At the DFT (r2SCAN) level, tantalum rhodium phosphide (TaRhP2) in No. 194 shows an average volume per atom of 15 Å3/atom. According to r2SCAN+rVV10, I2O5 (iodine pentoxide) in No. 14 has a density of 5.30 g/cm³, an energy above the convex hull of competing phases of -59 meV/atom and a cohesive energy Ec of 2.74 eV per atom. Experiment gives it a density of 4.98 g/cm³ (298 K). According to an optimally tuned hybrid (PBE-based), CuI in Cmcm has a tuned short-range Hartree–Fock exchange fraction of 28.2 % and a spread Ω of the Wannier function used in the optimal tuning of 0.56 Å². According to DFT-LDA, Ba2 In1 Sb1 Se5 in No. 36 ((001)-plane biaxial strain: -1.5%) has a calculated direct band gap of 1.219 eV. According to PET-OMat-S+D3(BJ) (machine-learned potential), a sheet of CdCl2 in R-3m (1 layer) has a cleaving energy of 0.2 J m-2. At the r2SCAN+D4 level, GeSb4Te4 in P-3m1 shows a magnetization M of 0.0 μ_B/atom. At the r2SCAN+rVV10 level, Ag1 Li1 Po2 Rb2 in No. 115 shows a K0 of 21 GPa. At the DFT (PBE) level, RbCu2VS4 in Ama2 shows an average volume per atom of 24 Å3/atom. In experiments on it, the volume is 22.71 Å³/atom (293 K, diffraction). At the DFT (r2SCAN) level, Ni3Tl2Se2 in R-3m shows a density of 9.44 g/cm³, an energy above the convex hull of competing phases of 63 meV/atom, a cohesive energy Ec of 3.55 eV per atom and a Fermi-level density of states of 0.41 per eV per atom. According to DFT (PBEsol), Ti2Mg intermetallic in No. 194 has a N(E) within ~0.2 eV of EF of 1.767 states/eV per atom, a spin polarization near EF of -9.81 % and a largest single-site spin moment (m_max) of 0.282 μB. According to r2SCAN, from the optical spectrum, CaGeSb2 in P4/mmm has a free-carrier plasma energy of 7.53 eV. At the DFT (PBEsol) level, nickel cadmium nitride (Ni3CdN) in No. 221 shows a N(E) within ~0.2 eV of EF of 0.643 states/eV per atom, a directionally averaged bare plasma frequency of 3.399 eV and a directionally averaged resistivity–mean free path product of 13.87 10⁻¹⁶ Ω m². At the DFT-LDA level, CuGaCr2Se6 in R3 (+1% uniaxial strain along [0001]) shows a magnetization M of 0.4 μ_B/atom. According to DFT (r2SCAN), bismuth indium telluride (BiInTe3) in No. 160 has a high-frequency dielectric constant of 19.40. According to DFT (r2SCAN), Li3NiNCl in Pmmm has an E_form of -0.9 eV per atom. At the DFT (r2SCAN) level, GdPd2Bi intermetallic in No. 225 shows a density of 11.57 g/cm³, an energy above the convex hull of competing phases of 110 meV/atom, a cohesive energy Ec of 4.36 eV per atom and a Fermi-level density of states of 0.27 per eV per atom.